Q: What does r²SCAN+rVV10 give for monoclinic DySb3S6 [P21/m] (remark: 4f levels left out)?
A: The calculated Kane energy parameter of the lowest vertical band-to-band transition is 0.27 eV.

Task: estimate the r²SCAN+rVV10 result for monoclinic NbVSe4 [P2/m].
Answer: elastic constant C11 112 GPa, elastic constant C12 20.7 GPa, elastic constant C13 11.8 GPa, elastic constant C22 118 GPa, elastic constant C23 13.0 GPa and elastic constant C33 44.8 GPa

In experiments on LiH (Fm-3m), the highest zone-centre phonon is 592 cm⁻¹ (zone-centre TO phonon).
Task: estimate the DFT (r2SCAN) result for LiH [Fm-3m].
Answer: pressure derivative of the highest zone-centre vibrational frequency 27.60 cm⁻¹ per GPa, Grüneisen parameter γ of the highest Γ-point mode 1.65, min. mode Gruneisen parameter at Γ (wavenumbers over 50 cm⁻¹) 1.65, bulk modulus under hydrostatic pressure 36 GPa and maximum zone-center phonon frequency without the nonanalytic correction 606 cm⁻¹

Q: What does r²SCAN+rVV10 give for (Hf0.56Zr0.39Ti0.05)O2 glass (remark: a learned potential made the glass; this method failed its lab check; its conductivities tend to be low)?
A: The κ_AF(100 K) is 0.424 W/(m K), the κ_AF(150 K) is 0.597 W/(m K), the κ_AF(200 K) is 0.728 W/(m K), the κ_AF(250 K) is 0.823 W/(m K), the κ_AF(400 K) is 0.975 W/(m K) and the κ_AF(500 K) is 1.02 W/(m K).

Task: estimate the DFT (r2SCAN) result for hexagonal Sr3FeN3 [P63/m].
Answer: Drude plasma frequency 0.45 eV, RMS Fermi velocity 2.55 ×10⁵ m/s, figure of merit ρ_0λ 800 ×10⁻¹⁶ Ω m², minimum plasma energy ħω_p 0.22 eV, max. plasma freq. 0.52 eV and ρλ product along the best axis 627 ×10⁻¹⁶ Ω m²

Task: estimate the r²SCAN+U result for BaLa2Fe2O7 [P42/mnm].
Answer: crystal density 6.55 g/cm3 and E_compound − E_competing phases -16 meV per atom

Task: estimate the r²SCAN+U result for trigonal Sr3Mn2TiO9 [P-3m1].
Answer: maximum local spin magnetic moment μ_spin within a sphere 2.52 μ_B

Q: What does HISS give for CsLaIn2Br6 [R3]?
A: The minimum optical phonon frequency ω_min at the Γ point (imaginary modes negative) is 30.20 cm⁻¹.

Q: What does r²SCAN+rVV10 with HSE06 band edges give for the cubic zinc aluminate (100)/cubic strontium oxide (100) heterojunction?
A: The valence band discontinuity ΔE_v (positive if higher in ZnAl2O4) is -1.65 eV and the conduction band discontinuity ΔE_c (positive if higher in ZnAl2O4) is -0.386 eV.

Q: What does r²SCAN+rVV10 give for MgIr2Sn2 [P-3m1]?
A: The DOS near E_F (about ±0.2 eV) is 0.376 states/eV per atom.

Task: estimate the DFT (r2SCAN) result for orthorhombic Sc2TiO5 [Pnma].
Answer: energy above the convex hull 32 meV per atom, cohesive energy 7.00 eV/atom and crystal density 4.06 g/cm3

Q: What does r²SCAN+rVV10 give for GdErH2Br4 [P-6m2]?
A: The atomic volume is 22.0 Å³/atom.

Q: What does r²SCAN shifted to the HSE06 gap give for orthorhombic RhPSe [Pca21]?
A: The zero-frequency electronic refractive index is 3.93, the electronic dielectric constant is 15.4, the refractive index at 589 nm is 5.00, the long-wavelength birefringence is 0.076, the birefringence at a wavelength of 589 nm is 0.337 and the direct-transition absorption onset at α = 1 × 10⁴ cm⁻¹ is 2.20 eV.

Task: estimate the DFT (r2SCAN) result for orthorhombic CePdGe [Pnma].
Answer: nearest-neighbour Pd–Ge distance 2.58 Å, nearest-neighbour Ce–Pd distance 3.02 Å and nearest-neighbour Ce–Ge distance 3.06 Å

Q: What does DFT (r2SCAN) give for tetragonal LaZrTiIr2 [I-4m2]?
A: The calculated band gap with SOC is 0.00 eV.

Q: What does r²SCAN+rVV10 give for orthorhombic Pd2S3 [Pmmn]?
A: The energy above the convex hull is 85 meV per atom, the cohesive energy is 3.93 eV/atom and the crystal density is 4.84 g/cm3.